| formula | space group | measured | theory | result |
|---|---|---|---|---|
| BaHgO2 | R-3m | - | DFT-r2SCAN | density 6.44 g/cm^3; energy above the lowest-energy combination of other phases -171 meV per atom; E_coh per atom 3.82 eV per atom |
| ScAlSe3 | C2/m | - | r²SCAN+rVV10 | E_f -1.5 eV per atom |
| chalcopyrite LiInSe2 | I-42d | LiInSe2 (orthorhombic, Pna21): density 4.47 g/cm³ | DFT-PBE | density 4.29 g/cm^3; E_coh per atom 3.17 eV per atom |
| antifluorite Rb2Te | Fm-3m | a = 8.49 Å (powder); Rb2Te (phase not stated): density 3.62 g/cm³ (pycnometric) | DFT-PBEsol | density 3.299 g/cm^3; average nearest-neighbour interatomic distance 3.654 angstrom; unit cell dimension a 8.439 angstrom; average nearest-neighbor distance at the 4-coordinate Rb site 3.654 angstrom |
| Na2CoS2 | Ibam | - | DFT-HSE06 | maximum local magnetic moment 2.45 μ_B; volume magnetization μ0M 0.00 T; E(lowest non-FM order) − E(FM) -85 meV per magnetic atom |
| zincblende CuI | - | density 5.63 g/cm³ (298 K) | r²SCAN+D4 | density 5.88 g/cm^3; energy above the lowest-energy combination of other phases 25 meV per atom |
| BaMg2As2 | C2/m | - | PET-OMAD-S (machine-learned potential) | shear modulus (VRH average) 32.51 GPa; Young's modulus (Voigt–Reuss–Hill average) 79.19 GPa; highest phonon frequency at q = 0 for the cell used in the calculation 286.7 cm-1; ν_VRH 0.218; longitudinal acoustic velocity (polycrystalline average) 4.628 km s⁻¹; transverse wave speed cT in a polycrystalline solid 2.780 km s⁻¹ |
| Rb2PbGeBr6 | Pc | - | DFT-HSE06 | calculated smallest direct band-gap energy Eg,dir 3.50 eV |
| CrMnFe4As2 | P4/nmm | - | DFT-r2SCAN | calculated bandgap 0.0 eV |
| Mn2O3 | Pca21 | Mn2O3 (phase not stated): density 4.8 g/cm³ | r²SCAN+U | density 5.27 g/cm^3 |
| Ti3MoAl2N2 | P3m1 | - | WC | density of states within about 0.2 eV of the Fermi energy 0.430 states/eV per atom |
| MgGeO2 | R-3m | - | DFT-PBEsol | bulk modulus 137 GPa |